compound & symmetry & case & method & remark & result & measured \\
\hline
α-GeTe & R3m & at 1.5 GPa & DFT-PBEsol & doubtful & directionally averaged lattice thermal conductivity κ$_{L}$ at 300 K 5.286 W/(m K); phonon thermal conductivity κ$_{ph}$ in the plane normal to c at 300 K 5.486 W/(m K); mean phonon thermal conductivity κ$_{ph}$ at 300 K, excluding phonon-isotope scattering 5.406 W/(m K) & GeTe (R3m) at ambient pressure: thermal conductivity = 8 W/(m K) (300 K), thermal conductivity = 1.75 W/(m K) (polycrystal, 295 K, less the electrons' part, laser flash) \\
Gd$_{3}$As$_{2}$Te & P-3m1 & - & DFT (r2SCAN) & - & bulk modulus B 72 GPa & - \\
ZrNbAl$_{2}$ & P4/mmm & - & DFT (r2SCAN) & - & ε$_{2}$^inter(3 eV) 17; ε$_{2}$^inter(5 eV) 9.7 & - \\
Ba$_{2}$Mg$_{6}$GaSi$_{2}$ & Cm & - & v2-sregTM & - & density of states N(E) averaged over approximately E$_{F}$ ± 0.4 eV 0.445 states/eV per atom & - \\
Ca$_{2}$NiAgN & P4/mmm & - & DFT (r2SCAN) & - & Ni NQCC (absolute value) 9.41 MHz; highest zero-field quadrupole resonance frequency of the Ni nuclei 4.71 MHz; electric field gradient V$_{zz}$ at Ag -5.72 ×10²¹ V/m²; Ag quadrupolar asymmetry parameter η$_{Q}$ 0.00; electric field gradient V$_{zz}$ at N -0.42 ×10²¹ V/m²; N quadrupolar asymmetry parameter η$_{Q}$ 0.00 & - \\
K$_{2}$TlNpSe$_{4}$ & P2/m & - & r2SCAN+rVV10 & - & shortest Np–Se distance 2.89 Å; shortest Tl–Se distance 2.92 Å; shortest K–Se distance 3.24 Å & - \\
Ni(001) on ZnAl$_{2}$O$_{4}$(001) (spinel type) & - & - & r2SCAN+rVV10 & this method failed a lab check: a work of adhesion's change between two substrates & interfacial work of separation 1.33 J/m²; effective work of adhesion min(W$_{sep}$, 2γ_metal) 1.33 J/m²; equilibrium contact angle 123 degrees & - \\
Hf2Ti2VN5 & R-3m & neutral Ti vacancy, 40-atom cell, from the pure elements & hybrid DFT (HSE06) & doubtful: it includes the strain energy of another functional's geometry & formation energy 2.5 eV & - \\
RbLaW$_{2}$O$_{8}$ & C2/m & nitrogen on the oxygen site, site 4i at 0.49 0 0.65 & DD-RSH-CAM & further charges may be stable & transition level (3+/+) above E$_{v}$ 2.47 eV; transition level (3+/+) below E$_{c}$ 4.23 eV; donor level (+/0) above E$_{v}$ 2.65 eV; donor level (+/0) below E$_{c}$ 4.05 eV; acceptor level (0/−) above E$_{v}$ 3.35 eV; acceptor level (0/−) below E$_{c}$ 3.35 eV & - \\
Ag$_{2}$InBS$_{4}$ & I-4 & electrons as charge carriers & r2SCAN with spin–orbit coupling & - & Seebeck coefficient S at T = 300 K and doping concentration 1e+18 cm⁻³ -291 μV/K; Seebeck coefficient S at T = 300 K and doping concentration 1e+19 cm⁻³ -120 μV/K; Seebeck coefficient S at T = 300 K and doping concentration 1e+20 cm⁻³ -32 μV/K & - \\
LiInBr$_{4}$ & P-42c & - & r2SCAN+rVV10 & - & occupation n_5s per In atom 0.9; barycentre of the filled part of the In 5s band referenced to the valence band edge E$_{v}$ -5.48 eV; occupation n_5p per In atom 1.4; occupation n_4p per Br atom 5.4; barycentre of the filled part of the Br 4p band referenced to the valence band edge E$_{v}$ -1.17 eV & - \\
ScHfTa$_{2}$C$_{4}$ & P2/m & - & DFT (r2SCAN) & - & average net Bader charge per Sc atom 1.72 e; average net Bader charge per Hf atom 2.04 e; average net Bader charge per Ta atom 2.09 e; average net Bader charge per C atom -1.98 e & - \\
Zr$_{2}$AuGa$_{3}$ & Cm & - & DFT (r2SCAN) & - & Zr 4d partial density of states at the Fermi level per eV per Zr atom 0.81; Au 5d partial density of states at the Fermi level per eV per Au atom 0.11; Ga 4s partial density of states at the Fermi level per eV per Ga atom 0.021; Ga 4p partial density of states at the Fermi level per eV per Ga atom 0.15 & - \\
SrGe$_{2}$O$_{5}$ & Pbam & - & hybrid DFT (HSE06) & - & theoretical minimum direct band gap 4.24 eV & - \\
Ru$_{2}$NiAl & Fm-3m & - & PET-OMat-S (machine-learned potential) & without LO-TO splitting & highest-frequency Γ mode without LO–TO splitting 328 cm⁻¹ & - \\
CrGeTe$_{3}$(0001) on a CaZn$_{2}$P$_{2}$(0001) substrate & - & - & r2SCAN+rVV10 & - & interfacial work of separation 0.535 J/m²; minimum interfacial distance 2.85 Å; interfacial dipole -0.00171 eV & - \\